Formula & Symmetry & Case & experimental value & Method & Remark & Result \\
\hline
cubic Y$_2$O$_3$ & #206 & Si replacing Y paired with an O-site vacancy & - & HSE06 hybrid DFT & some electrons of Si_Y(-2) may be the host's own & binding energy (positive if they attract) (Si_Y(-2) + v_O(-1) → Si_Y–v_O(-3)) 1.58 eV \\
Cd4S3Te & Cm & (010) surface, 10.6 Å film & - & DFT-LDA & - & surface electron affinity 4.6 eV \\
monoclinic Ca$_2$TaWO$_6$ & #14 & at a temperature of 300 K & - & r2SCAN+U & - & frequency below which heat is carried in 100 nm grains (50%) 80 cm-1; frequency below which heat is carried in 100 nm grains (90%) 266 cm-1 \\
BaLaScO4 & I4mm & - & - & r2SCAN meta-GGA & - & powder d 2.68 pm/V; largest d with pump and harmonic polarised alike 3.21 pm/V; Miller ratio 0.065 pm/V \\
wurtzite ZnTe & - & Co replacing Zn & - & r2SCAN+rVV10 with HSE06 band edges & - & zero phonon line (hole capture at charge -1) 1.36 eV; relaxation energy (hole capture at charge -1) 0.15 eV; mean phonon energy (hole capture at charge -1) 16 meV; lower bound on the Huang Rhys factor (hole capture at charge -1) 9.4; classical barrier to nonradiative capture (hole capture at charge -1) 2.49 eV; emission peak if radiative (hole capture at charge -1) 1.21 eV \\
monoclinic Li$_4$P$_2$O$_8$·4H$_2$O & #14 & - & - & r2SCAN meta-GGA & has imaginary modes & electronic permittivity 2.28; refractive index 1.51; birefringence 0.050; reflectance below the gap 0.041; electronic polarisability 17.3 Å³ per formula unit; highest polar longitudinal frequency 3710 cm-1 \\
Fm-3m LiH(100) on F-43m ZnS(110) & - & - & - & r2SCAN+rVV10 with HSE06 band edges & - & valence offset (film less substrate) -0.17 eV; conduction offset (film less substrate) 0.39 eV \\
orthorhombic InSbSe$_3$ & #62 & (102) slab, terminated by Se over InSbSe, from the bulk band edges & - & HSE06 hybrid DFT & - & surface ionization energy 6.1 eV \\
monoclinic Rb$_3$DyTm$_2$O$_6$ & #12 & - & - & r2SCAN meta-GGA & - & nearest neighbours (Tm–O) 2.27 Å; nearest neighbours (Dy–O) 2.30 Å; nearest neighbours (Rb–O) 2.88 Å \\
orthorhombic Cd$_3$STe$_2$ & #44 & - & - & r2SCAN meta-GGA & - & calculated smallest direct gap 0.984 eV \\
orthorhombic TlFe$_2$Se$_2$ & #63 & (110) slab, terminated by Se over Tl & - & r2SCAN meta-GGA & - & tensile surface stress averaged over directions 0.6 N/m \\
trigonal InHfNbO$_6$ & #163 & - & - & r2SCAN meta-GGA & - & field gradient Vzz (In) 1.43 ×10²¹ V/m²; field gradient's asymmetry (In) 0.00; quadrupole coupling size (In) 26.7 MHz; highest NQR line (In) 4.45 MHz; field gradient Vzz (Hf) 16.9 ×10²¹ V/m²; field gradient's asymmetry (Hf) 0.00 \\
AgCoO$_2$(0001) with a SrTl(111) overlayer & - & - & - & r2SCAN+rVV10 with HSE06 band edges & this method failed a lab check: a barrier's change between two metals on one substrate & electron barrier 1.14 eV; hole barrier 1.66 eV \\
monoclinic Mg$_5$In$_{12}$Sn$_2$ & #12 & - & - & r2SCAN meta-GGA & - & states at the Fermi level 0.40 per eV per atom \\
orthorhombic ordered Ga$_{0.5}$Al$_{0.5}$Sb & #31 & - & - & LMBJ & - & mean electron effective mass 0.17 electron masses \\
tetragonal BaMo$_4$O$_8$(PO$_4$)$_2$ & #121 & Cl replacing O, on the 8i (0.14, 0.14, 0.22) site & - & r2SCAN with HSE06 band edges & further charges may be stable & emission width at 300 K (electron capture at charge +1) 0.58 eV \\
monoclinic ordered PdIn$_{0.5}$Ga$_{0.5}$ & #4 & - & - & r2SCAN meta-GGA & - & formation energy -0.6 eV per atom \\
orthorhombic NpCl$_3$ & #63 & - & - & r2SCAN+rVV10 & - & electron mass within layers 43 m_e; electron density of states mass 28 m_e; effective density of conduction states at 300 K 3.7e+21 per cm³; distance to the next conduction band of its spin 0.00 eV; hole mass 28 m_e; hole mass within layers 22 m_e \\
tetragonal NiPd$_2$Cu & #123 & - & - & r2SCAN meta-GGA & - & states at the Fermi level per eV per atom of its element (Ni 3d) 1.47; states at the Fermi level per eV per atom of its element (Pd 4d) 0.52; states at the Fermi level per eV per atom of its element (Cu 3d) 0.21 \\
BaIr2Sn2 & I4/mmm & - & - & r2SCAN meta-GGA & - & states at the Fermi level 0.27 per eV per atom \\
triclinic C$_{30}$H$_{32}$N$_2$O$_8$ & #2 & - & - & r2SCAN+rVV10 & - & energy above hull 203 meV/atom; cohesive energy 4.94 eV/atom; density 1.44 g/cm³ \\
monoclinic C$_2$H$_7$AsO$_2$ & #15 & - & volume 9.77 Å³/atom (200 K, diffraction) & r2SCAN+rVV10 & - & volume 9 Å³ per atom \\
cubic MgZrIrRh & #216 & - & - & HSE06 hybrid DFT & - & lowest optical phonon at the zone centre (negative if imaginary) 165.2 cm⁻¹ \\
InGaZnO4 & P2/m & N on O's site next to a vacancy of Zn, an ordered alloy & - & HSE06 hybrid DFT & N_O–v_Zn can rearrange into a lower defect & metastable transition level above valence band (-1/-2) 1.44 eV; metastable transition level below conduction band (-1/-2) 1.55 eV \\
Pm-3m ScAl3(111) on P-1 CaGe2O5(100) & - & - & - & r2SCAN+rVV10 with HSE06 band edges & this method failed a lab check: a barrier's change between two metals on one substrate & electron barrier 0.32 eV; hole barrier 4.35 eV \\
monoclinic BiSbAlS$_4$Cl & #8 & - & - & HSE06+D3(BJ) & - & bulk modulus 43 GPa \\
tetragonal EuFe$_2$Si$_2$ & #139 & - & - & DFT (PBEsol) & doubtful & volume 15 Å³ per atom \\
rhombohedral Mg$_2$ZnRuO$_6$ & #146 & - & - & r2SCAN meta-GGA & - & field gradient Vzz (Zn) 4.42 ×10²¹ V/m²; field gradient's asymmetry (Zn) 0.00; quadrupole coupling size (Zn) 13.0 MHz; highest NQR line (Zn) 3.91 MHz; field gradient Vzz (Ru) 6.71 ×10²¹ V/m²; field gradient's asymmetry (Ru) 0.00 \\
orthorhombic BaCu$_4$S$_3$ & #62 & - & - & r2SCAN meta-GGA & - & electrons per atom (filled shells, Ba 5p) 6.0; band centre from the valence band top (filled shells, Ba 5p) -13.58 eV; electrons per atom (filled shells, Cu 3d) 9.8; band centre from the valence band top (filled shells, Cu 3d) -2.59 eV; electrons per atom (filled shells, S 3p) 5.1; band centre from the valence band top (filled shells, S 3p) -4.18 eV \\
orthorhombic Cs$_5$AsSe$_4$Cl$_2$ & #38 & - & - & HSE06 hybrid DFT & - & calculated band gap 2.5 eV \\
Fe4Al9 & P4/mmm & double counting: fixed, kelvin: 600 & - & r2SCAN+DMFT at 600 K with a fixed double counting, paramagnetic & - & paramagnet's gap by DMFT 0.0 eV \\
zinc-blende BN(110)/ZnPtF$_6$(01$\bar{1}$2) junction & - & - & - & r2SCAN+rVV10 & - & work of separation 0.76 J/m²; shortest distance across 1.44 Å; interface dipole -1.01 eV \\